formula, symmetry, system, theory, remark, result, measured
VCoS2, "Pnma, #62", -, r²SCAN, -, net magnetic moment 0.01 μB per atom, -
Rh2Nb, "Cmmm, #65", -, r²SCAN, -, interband ε2 (0.5 eV) 59; interband ε2 (0.75 eV) 54; interband ε2 (1 eV) 44; interband ε2 (1.25 eV) 43; interband ε2 (1.5 eV) 49; interband ε2 (2 eV) 42, -
Hf2BTe, "R-3m, #166", -, r²SCAN, -, "electrons per atom (filled shells, Te 5p) 4.4; band centre from the Fermi level (filled shells, Te 5p) -3.94 eV", -
BeNaRbBr4, "P21/m, #11", -, r2SCAN+rVV10, -, distance to the next valence band 0.16 eV, -
Ag4Bi2O5, Pnna, -, HSE, -, calculated least direct gap 2.91 eV; calculated band gap with spin-orbit coupling 2.75 eV, -
InCu4Gd, "F-43m, #216", "neutral point defect V_In, 24-atom cell, chemical potentials of the pure elements", MACE-MPA-0 (machine-learned potential), -, formation energy 1.47 eV, -
Be4B/AlGaN2 (10-10), -, -, r²SCAN, -, interface energy 0.62 J/m², -
Nb2TiSi2, "P4/mbm, #127", -, r²SCAN, -, volume 15.5 Å³ per atom, -
Ag2Sr6N, "P21/c, #14", -, r²SCAN, -, nearest neighbours (Sr–N) 2.59 Å; nearest neighbours (Sr–Ag) 3.23 Å, -
VMo2WSe8, "Pmm2, #25", "neutral point defect v_Se (next to 2 Mo and 1 V), 24-atom simulation cell", rVV10, -, mean outward shift of the defect site's first shell of neighbours 0.023 Å; largest shift of a host atom 0.107 Å, -
Sc2SrS4 (001), "Pnma, #62", "top layer S, then Sr", r²SCAN, -, tensile surface stress averaged over directions 0.2 N/m, -
CoAl2O4 (100) on a Cu2ZnSnSe4 (100) substrate, -, -, r2SCAN+rVV10, -, shortest distance across 1.96 Å, -
Zn4Se3SF4, P1, -, r²SCAN, doubtful, hole mass (harmonic mean over directions) 1.195 m_e, -
MoLi7O6, "P1, #1", -, r2SCAN+U, -, formation energy -2.10 eV per atom, -
ZnMgSeS, "P3m1, #156", -, Boltzmann equation in the hybrid HSE06, -, "share of the lattice thermal conductivity that is tunnelling between modes at 300 K by the Boltzmann equation in HSE06 0.00 %; ratio of the best direction's lattice thermal conductivity to the worst's at 300 K by the Boltzmann equation in HSE06 1.39; lattice thermal conductivity in HSE06 at 300 K in the worst direction 13.2 W/(m K); mean width of the phonons, as a share of their frequency, at 300 K by the Boltzmann equation in HSE06 1.00 %; mean lattice thermal conductivity at 300 K by the Boltzmann equation in HSE06 16.60 W/(m K)", -
BaAl2O3(TeO3), Pm, -, r²SCAN, -, volume 14.9 Å³ per atom, -
Ba6Sb2AsN, "P21/c, #14", -, r2SCAN+rVV10, -, hole mass (normal to the ab plane) 0.70 m_e; hole mass (along b) 1.3 m_e; hole mass (along a) 1.6 m_e, -
Nb2La2N5, "C2/m, #12", -, r²SCAN, -, shear modulus 76.3 GPa; Young's modulus 194 GPa; Poisson ratio 0.27; density 6.73 g/cm³; hydrostatic bulk modulus 121 GPa; universal anisotropy index 1.3, -
wolframite-type magnesium tungstate, "P2/c, #13", -, HSE, -, calculated least direct gap 4.93 eV; calculated band gap with spin-orbit coupling 4.85 eV, "band gap = 4.06 eV (wolframite, monoclinic)"
CdMg3Se4 (010), "Pmn21, #31", -, r²SCAN, -, surface ionization energy 6.43 eV, -
MgTe, Cmc21, -, r2SCAN+rVV10, -, volume 30.7 Å³ per atom, MgTe (P63mc): volume = 33.00 Å³/atom (diffraction)
NbNa2FrO4, "I-42m, #121", -, r2SCAN shifted to the HSE06 gap, -, refractive index at long wavelengths 1.76; electronic permittivity 3.09; refractive index at 589 nm 1.79; birefringence at long wavelengths 0.013; birefringence at 589 nm 0.013; Abbe number 39, -
Th2N2Te, I4/mmm, -, r²SCAN, -, gap slope with pressure -22.9 meV/GPa; calculated gap slope with log volume 1.85 eV; calculated least direct gap slope with log volume 1.85 eV; hydrostatic bulk modulus 81.0 GPa, -
SrGeTeO6, "P312, #149", point defect Te_i, r2SCAN with HSE06 band edges, further charges may be stable, emission width at 300 K (electron capture at charge +3) 0.63 eV, -
CrMn6B2, Immm, -, r²SCAN, -, formation energy -0.10 eV per atom, -
Ni13Nd3B2, "P6/mmm, #191", -, r2SCAN+D3, -, longitudinal speed of sound 5.56 km/s; transverse speed of sound 2.99 km/s; Debye temperature 425 K, Debye temperature = 285.9 K (calorimetric)
CuZn2Ta2O8, C2/c, -, r2SCAN+U, -, mean spins with what they induce (Cu) 1 μB, -
Ta3YO9, "P21/m, #11", "point defect V_O, at (0.1, 0.25, 0.98) on a 2e lattice site", r2SCAN with HSE06 band edges, "further charges may be stable; By its imaginary polar vibration the perfect crystal would distort at 0 K, and these numbers are for the undistorted form", zero phonon line (hole capture at charge +1) 4.74 eV; relaxation energy (hole capture at charge +1) 0.71 eV; mean phonon energy (hole capture at charge +1) 86 meV; lower bound on the Huang Rhys factor (hole capture at charge +1) 8.3; classical barrier to nonradiative capture (hole capture at charge +1) 5.69 eV; emission peak if radiative (hole capture at charge +1) 4.03 eV, -
La2OSeF2, P63/m, -, r²SCAN, -, electronic permittivity 4.42; ionic permittivity 11.1; refractive index 2.10; birefringence 0.164; reflectance below the gap 0.126; electronic polarisability 14.5 Å³ per formula unit, -
FeSbO4, Cmmm, (010) surface, r2SCAN+U, -, surface energy 0.63 J/m², -
Zn6S5Se, P31m, "(10-10) surface, 17.2 Å film", GGA-PBEsol, -, surface ionization energy 5.96 eV, -
Ga3InSb2As2, "Amm2, #38", -, r²SCAN, -, volume 27.2 Å³ per atom, -